Measurements on Al (Fm-3m) find a volume of 16.60 Å³/atom (diffraction). When Al (R-3m, no. 166) is calculated with r²SCAN, the average volume per atom is 23.3 Å3/atom.
When Cl2Cs6HI3 (C2/m, no. 12) is calculated with r2SCAN+rVV10, the average volume per atom is 46.7 Å3/atom.
When Ge4Sr (P21/m, no. 11) is calculated with r2SCAN+rVV10, the average volume per atom is 25.0 Å3/atom.
When Fe3Mo5Ni2 (Cm, no. 8) (P = 10 GPa) is calculated with r²SCAN, the average volume per atom is 13.0 Å3/atom.